A sheet of Bi3Sb3S4Te5 (P1) (2 layers) was studied in HSE06+D3, where its calculated direct band gap equals 0.812 eV.

Ag2 Ca1 S4 Si1 (I222, #23) was studied in optB88-vdW, where its calculated direct band gap equals 1.196 eV.

Within hybrid DFT (HSE06), a (11-20)-oriented surface of ordered In0.2Ga0.8P0.2As0.8 (R3m, #160) (slab thickness = 6.0 Å) is found to have a calculated direct band gap of 1.214 eV.

Mg1 Te3 Zn2 (Cmc21, #36) was studied in DSH, where its calculated direct band gap equals 2.999 eV.

RbCsBr2 (R-3m) was studied in r²SCAN0+SOC, where its calculated direct band gap equals 6.280 eV.

Within DFT (r2SCAN), Hg2 Mg1 Te6 Zn3 (P3m1, #156) (uniaxially strained by -3.6% along [0001], zero transverse strain) is found to have a calculated direct band gap of 0.902 eV.

C5H6N2O5 (P-1, #2) (2 GPa) was studied in evGW0@r²SCAN, where its calculated direct band gap equals 5.354 eV.

Within AK13, Ga2BAs3 (P3m1) is found to have a calculated direct band gap of 0.384 eV.

Within rev-vdW-DF2, F3 Ge3 O4 Sb1 (R3, #146) is found to have a calculated direct band gap of 2.922 eV.

Within DFT (LDA), C11H15CuCl2N2O2 (P1, #1) (constrained to the C11H15AuCl2N2O2 lattice) is found to have a calculated direct band gap of 0.583 eV.

N4 Rb2 Ti1 W1 (I-4, #82) (biaxially strained by -1% in the (001) plane) was studied in hybrid DFT (HSE06), where its calculated direct band gap equals 2.857 eV, its hole effective mass mh* harmonically averaged over directions equals 0.661 m_e, its energy relative to the unstrained structure equals 1.116 meV/atom and its average in-plane normal stress (+ tensile, − compressive) equals -0.961 GPa.

Within B1WC, ordered Cd0.5Zn0.5Se0.75Te0.25 (C2, #5) (biaxially strained by -0.5% in the (001) plane) is found to have a calculated direct band gap of 1.605 eV.

Within B3PW91, Se5 V2 (Pmmn, #59) is found to have a calculated direct band gap of 1.485 eV and an optical transition energy (median) of 3.400 eV.

ordered Cd0.25Zn0.75Se (P3m1, #156) (constrained to the CdZn3S4 lattice) was studied in hybrid DFT (HSE06), where its calculated direct band gap equals 2.371 eV. As measured, Cd0.25Zn0.75Se (alloy, F-43m) has a band gap of 2.46 eV (film, 15 K, photoluminescence).

C4H4N8O2 (P21/c, #14) was studied in HSE06+D3(BJ), where its calculated direct band gap equals 3.599 eV.

Mo3 S5 Se1 (P3m1, #156) was studied in evGW@r²SCAN, where its calculated direct band gap equals 1.835 eV.